First-principles data

crystal; symmetry; case; measured; theory; remark; result
O4Pb2Zr; I4/mmm; -; -; r²SCAN+rVV10; -; calculated Eg^dir 2.33 eV
InMgSc; I4mm; -; -; GGA-PBEsol; -; enthalpy of formation -0.23 eV atom⁻¹
Bi2F17Na2V3; P-1; -; -; r²SCAN+rVV10; -; "largest atom-resolved magnetic moment 1.52 Bohr magnetons; net magnetization 0.00 T"
rock salt CHf; Fm-3m; at 12 GPa; CHf (Fm-3m) at ambient pressure: Poisson's ratio = 0.18 (298 K), Debye temperature = 553 K (from elastic constants, per gram-atom basis, average or preferred value); GGA-PBEsol; -; "VRH Poisson's ratio 0.213; vL (polycrystal) 6.594 km/s; polycrystalline transverse sound velocity 3.980 km/s; Debye temperature derived from elastic moduli 577.1 K"
N4Si2W; P6_3/mmc; -; -; HSE; -; calculated Eg^dir 2.98 eV
D03 Mg3Nd; -; -; -; GGA-PBE; -; "mass density 3.53 g/cc; decomposition energy (negative if stable) -34 meV per atom; DOS(EF) 0.52 per eV per atom"
Ba3O9Ti2Zr; P4mm; at 20 GPa; -; GGA-PBEsol; -; calculated energy band gap 1.98 eV
Co3GaS2Sn; R-3m; -; -; GGA-PBE; -; enthalpy of formation -0.35 eV atom⁻¹
BeCl7NaTi; C2/m; -; -; r²SCAN+U; -; enthalpy of formation -1.73 eV atom⁻¹
AlDy2Ge2; P4/mbm; -; volume = 21.14 Å³/atom (295 K, diffraction); r²SCAN; -; V/N 20.8 Å^3/atom
Ag3PdSr2; Cm; -; -; r²SCAN; -; net magnetic moment μ 0.00 Bohr magnetons per atom
L12-ordered CuPt3; -; -; -; r²SCAN; -; "e-ph coupling constant 0.342; electronic mean free path at T = 300 K 10.53 nm"
CuMnF4; I41md; -; -; r²SCAN+U; -; V/N 12.5 Å^3/atom
AgBiS3Sn; Pmn2_1; -; -; HSE; -; calculated Eg^dir 1.34 eV
C2CsLuO6; P-4m2; -; -; HSE; without LO-TO splitting; highest-frequency Γ mode without LO–TO splitting 1588 cm-1
zinc blende BeS; F-43m; +3% uniaxial strain along [111], other dimensions held; -; MS2; -; "energy difference ΔE with respect to the unstrained lattice 8.267 meV per atom; applied uniaxial stress (σ > 0 for tension) 6.174 GPa"
RuV2; P-3m1; -; -; r²SCAN, from the Fermi surface; -; average unscreened plasma frequency 3.95 eV
KInTe2; I4/mcm; -; -; r²SCANh; -; calculated energy band gap 1.88 eV
CuPt-ordered InAlP2; R3m; -; -; TPSS; -; average electron effective mass 0.32 m_e
AlNi2Zr; Fm-3m; -; -; r²SCAN; -; "DOS near EF (about ±0.2 eV) 0.769 states/eV per atom; average vF 3.660 10⁵ m/s"
zinc blende BP; -; at 20 GPa; BP (F-43m) at ambient pressure: band gap = 2.1 eV; PBE0; -; calculated energy band gap 2.54 eV
B2CGdPt2; I4/mmm; -; -; r²SCAN; -; net magnetic moment μ 0.00 Bohr magnetons per atom
antiperovskite CMgNi3; -; +2% biaxial strain in the (001) plane; -; r²SCAN+rVV10; -; ρ0 × λ (∥ c) 11.79 10⁻¹⁶ Ω m²
BaF8Lu2; I222; -; -; GGA-PBE; -; "mass density 7.03 g/cc; decomposition energy (negative if stable) 63 meV per atom; cohesive energy per atom 5.71 eV atom⁻¹"
HgO6Se2Tl2; R-3m; -; -; r²SCAN; -; "maximum phonon frequency ω_max at the Gamma point (no NAC) 791 cm-1; phonon frequency ω of the strongest Raman-active mode with 700 < ω < 1400 cm⁻¹ 791 cm-1; absolute Raman efficiency of the dominant line in the 700–1400 cm⁻¹ window 302.4 10⁻⁹ per cm and steradian; differential Raman cross-section per unit volume summed over all non-LO lines between 700 and 1400 cm⁻¹ 302.4 10⁻⁹ per cm and steradian; Raman peak area ratio A(strongest, 700–1400 cm⁻¹)/A(total above 50 cm⁻¹) for non-LO modes 20 %"
Tl; Im-3m; -; Tl (P63/mmc): bulk modulus = 37 GPa (298 K); GGA-PBE; -; compression modulus 27 GPa
BClH4Tl2; R3m; -; -; vdW-DF-cx; -; enthalpy of formation -0.28 eV atom⁻¹
HfP2Zn; P3m1; -; -; r²SCAN; -; net magnetic moment μ 0.00 Bohr magnetons per atom
CoO6V2; C2/m; -; ordered moment = 4.77 μB (for Co, 4 K, neutron powder diffraction); PBE+rVV10L+U; -; maximum site-projected spin moment 2.729 Bohr magnetons
Al2Pt; I4/mmm; -3% biaxial strain in the (001) plane, other dimensions held; -; PET-OMat-S (machine-learned potential); -; softest optical mode frequency at q = 0 (negative if unstable) 182.0 cm-1
C15 HfZn2; Fd-3m; +1.6% biaxial strain in the (001) plane, other dimensions held; -; GGA-PBEsol; -; ρ(300 K) 73.7 μΩ·cm
O4SiTi; C2; +2% biaxial strain in the (010) plane; -; GGA-PBEsol; doubtful; directionally averaged hole effective mass (harmonic mean) 1.981 m_e